According to r²SCAN+U, La3VO6 (Cmc2_1) (temperature: 600 K) has a frequency ω at which the normalized cumulative κ_L reaches 50% of 47 cm-1 and a frequency ω at which the normalized cumulative κ_L reaches 90% of 186 cm-1.
At the r²SCAN with spin–orbit coupling level, electrons in alpha-RbN3 (I4/mcm) shows a maximum power factor divided by relaxation time at 300 K with a Seebeck coefficient magnitude of at least 100 μV/K of 6.1 ×10¹⁰ W/(m K² s).
In experiments on MnN (I4/mmm), the bulk modulus is 173 GPa (powder, X-ray diffraction in a diamond anvil cell). According to DFT (r2SCAN), MnN (Pmmn) has a bulk modulus of 96 GPa.
At the r²SCAN with spin–orbit coupling level, hole-type charge carriers in Na2MgGeO4 (Pc) (remark: The holes are so heavy that they may hop rather than move in bands, which the calculation assumes) shows a Seebeck coefficient at 300 K and a carrier concentration of 1e+18 cm⁻³ of 769 μV/K, a Seebeck coefficient at 300 K and a carrier concentration of 1e+19 cm⁻³ of 571 μV/K, a Seebeck coefficient at 300 K and a carrier concentration of 1e+20 cm⁻³ of 374 μV/K and a Seebeck coefficient at 300 K and a carrier concentration of 1e+21 cm⁻³ of 187 μV/K.